Simulation summary

formula, space group, system, functional, volume [Å³/atom], experimental value
V4Ru8Ga3Si, Pmmm, -, DFT-r2SCAN, 13.2, -
Ba10YBi9O30, P-1, -, DFT-r2SCAN, 16.4, -
tetragonal Ba2RuRhPb2, P-4m2, -, DFT-PBEsol, 28.6, -
trigonal Mg2Ti4O9, P-3, -, DFT-r2SCAN, 10.3, -
InTaO3, C2/m, -, DFT-r2SCAN, 17.0, -
orthorhombic Sb3GaN2As2, Amm2, -, DFT (LDA), 19.2, -
monoclinic C6H4I2N2O2, P21/c, -, r²SCAN+rVV10, 14.2, "volume 14.70 Å³/atom (120 K, diffraction)"
cubic RhAsSe, P213, -, DFT (LDA), 17.0, -
LiMgTi2TaC2O3, P63mc, -, DFT-r2SCAN, 10.2, -
hexagonal Cu3Sb, P63/mmc, -, DFT-r2SCAN, 14.6, -
monoclinic As2Te3, -, -1% biaxial strain in the (001) plane, SCAN+rVV10, 28.2, unstrained As2Te3 (C2/m): volume 28.47 Å³/atom (diffraction)
tetragonal Pt4Be, I4/m, -, DFT-r2SCAN, 13.9, -
cubic TiRhCuAl, F-43m, -, MS-B86bl, 13.9, -
rhombohedral CdMg2S2Se, R3m, at 8 GPa, rev-vdW-DF2, 22.5, -
CoCr3P6Te2O24, P1, -, r²SCAN+U, 12.6, -
tetragonal Fe5As4, I4/m, -, DFT-r2SCAN, 14.7, -
monoclinic LiBa2GaS4, P21/m, -, r²SCAN+rVV10, 24.7, -
cubic Ca3InO, Pm-3m, -, DFT-r2SCAN, 23.1, -
Rb2PbI4, C2/m, -, PET-OMat-S (machine-learned potential), 48.2, -
hexagonal Tc6PdPt, P-6m2, -, DFT-r2SCAN, 14.3, -
YPt3Ge, P4mm, -, r²SCAN+rVV10, 18.4, -
rhombohedral Sc2In2S, R-3m, -, DFT-HSE06, 22.5, -
tetragonal Nb3WMo4, P4/mmm, -, rMS-RPBEl, 16.4, -
Ni3RhTe8, C2/m, -, r²SCAN+rVV10, 23.1, -
monoclinic Sr8Ca2Mg, C2/m, -, DFT-r2SCAN, 50.7, -
PdTiNi2Ge2, P-6m2, -, DFT-PBEsol, 13.5, -
tetragonal NaBiPd2F8, I422, -, DFT-r2SCAN, 13.8, -
α-NbO2, I41/a, +0.5% biaxial strain in the (001) plane, rev-vdW-DF2, 11.9, unstrained NbO2 (I41/a): volume 11.69 Å³/atom (diffraction)
tetragonal TiTaAu4, P4/mmm, -, DFT-r2SCAN, 17.3, -
HfVB2, Amm2, -, rev-vdW-DF2, 11.0, -
trigonal Cs2YScSe4, P-3m1, +2.4% biaxial strain in the (11-20) plane, DFT-HSE06, 31.8, -
tetragonal ScGeO, P4/nmm, -, MACE-MPA-0 (machine-learned potential), 15.9, -